Computed values

Task: estimate the DFT-r2SCAN result for YbPt3Ga2 (P6/mmm).
Answer: perceptual lightness L* 83, CIELAB red-green coordinate a* 1, CIELAB b* -2 and chroma (C*ab) 3

Task: estimate the r²SCAN+rVV10 result for Pm-3m ErMg(100) on Fm-3m MgO(100) (remark: this method failed a lab check: work of separation).
Answer: interface separation energy 0.75 J/m2

Task: estimate the r²SCAN+rVV10 result for LiYPaSe₄ (Imma).
Answer: formation energy -1.8 eV per atom

Q: What does PET-OMat-S (machine-learned potential) give for Ge substituting for In in HfAuIn (P-6m2) (1 in 12)?
A: The substitution energy is -0.3 eV.

Task: estimate the DFT-r2SCAN result for Y₄Fe₃C₅ (C2/m).
Answer: maximum sphere-projected spin moment 2.12 μ_B

Q: What does DFT-r2SCAN give for SmMn₄Co₈ (I4/mmm)?
A: The volume per atom is 13 Å^3/atom.

Task: estimate the DFT (LDA) result for a Sr-on-Cs substitution in Cs₂Ge₃Te₅ (C2/m) (sublattice concentration 1/6).
Answer: substitution energy -0.9 eV

Task: estimate the r²SCAN+rVV10 result for C₁₆H₂₂Br₂N₂ (P1̄).
Answer: Br 4p orbital occupancy per atom 5.7 and VBM-referenced center of mass of the occupied Br 4p partial DOS -0.23 eV

Q: What does r²SCAN+SOC give for p-type transport in ordered Mg₀.₂₅Hg₀.₂₅Zn₀.₅S (I4̄2m)?
A: The Seebeck coefficient at 300 K and a carrier concentration of 1e+18 cm⁻³ is 590 μV/K, the Seebeck coefficient at 300 K and a carrier concentration of 1e+19 cm⁻³ is 394 μV/K, the Seebeck coefficient at 300 K and a carrier concentration of 1e+20 cm⁻³ is 211 μV/K and the Seebeck coefficient at 300 K and a carrier concentration of 1e+21 cm⁻³ is 83 μV/K.

Q: What does r²SCAN+rVV10 give for (C₆H₁₀O₄N₂)Cl₂ (P1̄)?
A: The EFG Vzz (N) is 2.54 ×10²¹ V/m², the EFG asymmetry (N) is 0.10, the magnitude of the N quadrupole coupling constant is 1.26 MHz, the highest ν_NQR(N) is 0.974 MHz, the EFG Vzz (Cl) is 2.27 ×10²¹ V/m² and the EFG asymmetry (Cl) is 0.76.

Task: estimate the DFT-r2SCAN result for Li2AgBrCl2 (Cmc21).
Answer: energy above the convex hull 35 meV atom⁻¹, atomization energy per atom 3.16 eV per atom and ρ 3.22 g/cm³

Q: What does DFT-r2SCAN give for FeNi₂Ir (Pmmn)?
A: The ρλ product along the least favorable axis is 15.9 ×10⁻¹⁶ Ω m² and the current spin polarization is 56 %.

Q: What does r²SCAN+U give for CsGaUI₆ (P3̄1c)?
A: The calculated band-gap energy is 0.9 eV.

Task: estimate the r²SCAN+U result for Ca₂SnVO₆ (P2₁/c) (absolute temperature 600 K).
Answer: κ_lat (a axis) 3.4 W/mK, lattice thermal conductivity along the b axis 3.2 W/mK and κL along c 3.6 W/mK

Task: estimate the DFT-PBEsol result for marcasite-type ruthenium diantimonide (remark: without LO-TO splitting).
Answer: highest-frequency Γ mode without LO–TO splitting 249 cm-1

Q: What does r²SCAN+rVV10 give for rhombohedral boron monosulfide?
A: The average linear thermal expansion coefficient at 300 K is 6.1 ×10⁻⁶ K⁻¹, the mean coefficient of linear thermal expansion from 300 to 1000 K is 7.7 ×10⁻⁶ K⁻¹, the fully quasi-harmonic thermal expansion coefficient at 300 K is 6.3 ×10⁻⁶ K⁻¹, the average Gruneisen parameter at 300 K is 0.30, the isochoric temperature derivative of pressure at 300 K is 0.57 MPa/K and the volumetric expansion from zero-point vibrations relative to the static lattice is 0.77 % of volume.

Task: estimate the PBEsol+DMFT at 600 K result for MgZn₂FeSn₂O₈ (P222₁) (double counting: following, bands: pbesol, kelvin: 600).
Answer: spectral weight on magnetic ions normalised to the total at the poorer edge of the DMFT energy gap, assigned 0 if there is no gap or a broad band sets it 0.00 %

Task: estimate the r²SCAN+rVV10 shifted to the HSE06 gap result for C8H16Cl5NbO2 (P-1).
Answer: zero-frequency electronic refractive index 1.81, ion-clamped dielectric constant 3.29, n(589 nm) 1.88, optical anisotropy Δn in the long-wavelength limit 0.144, optical anisotropy Δn (589 nm) 0.177 and Abbe value 16

Q: What does r²SCAN+rVV10 give for CsGeI₂Br (Cm)?
A: The EFG Vzz (Br) is 32.0 ×10²¹ V/m², the EFG asymmetry (Br) is 0.00, the magnitude of the Br quadrupole coupling constant is 239 MHz and the highest ν_NQR(Br) is 119 MHz.

Task: estimate the DFT-r2SCAN result for the (101̄1) facet of chromium dinitride (P6₃/mmc) (nonmagnetic calculation) (remark: may be polar).
Answer: surface energy γ 2.8 J/m2

Q: What does DFT-HSE06 give for MnSe₅ (P2/m)?
A: The calculated minimum direct band gap is 0.62 eV.

In experiments on Ba(ClO4)2·3H2O (P63/m), the volume is 11.07 Å³/atom (diffraction).
Q: What does DFT-r2SCAN give for Ba(ClO₄)₂·3H₂O (P6₃/m)?
A: The volume per atom is 11 Å^3/atom.

As measured, In4Se3 (Pnnm) has a band gap of 0.65 eV.
Q: What does r²SCAN+D4 give for tetraindium triselenide (P3̄m1)?
A: The calculated band-gap energy is 0.0 eV.

Q: What does EV93 give for a neutral vacancy on the C sublattice in GeSi₆C (Pmm2) (32-site supercell)?
A: The mean density of states in a window of roughly ±0.4 eV centred on EF is 0.161 states/eV per atom.